{"formula": "Ga3Se4", "sg": "P2/c", "xc": "r2SCAN+rVV10", "calculated E_gap [eV]": 1.1}
{"formula": "YCoRu2C", "sg": "P4/mmm", "xc": "HSE06 hybrid DFT", "calculated E_gap [eV]": 0.0}
{"formula": "(100)-oriented Zr6PdIn surface", "sg": "I4/mmm", "case": "8.8 Å thick", "xc": "r2SCAN meta-GGA", "calculated E_gap [eV]": 0.0}
{"formula": "C4H6O6Zn", "sg": "P21/c", "xc": "HSE06 hybrid DFT", "calculated E_gap [eV]": 4.1}
{"formula": "Li2MgCl4", "sg": "Cmmm", "xc": "HSE06 hybrid DFT", "calculated E_gap [eV]": 7.3}
{"formula": "CuCdCr4O8", "sg": "I-4m2", "xc": "r2SCAN+U", "calculated E_gap [eV]": 0.5}
{"formula": "NiAsS", "sg": "Pca21", "xc": "HSE12s", "calculated E_gap [eV]": 0.0}
{"formula": "19H-SiC", "xc": "HSE06 hybrid DFT", "calculated E_gap [eV]": 2.9, "measured": "SiC (4H polytype, P63mc): band gap 3.26 eV"}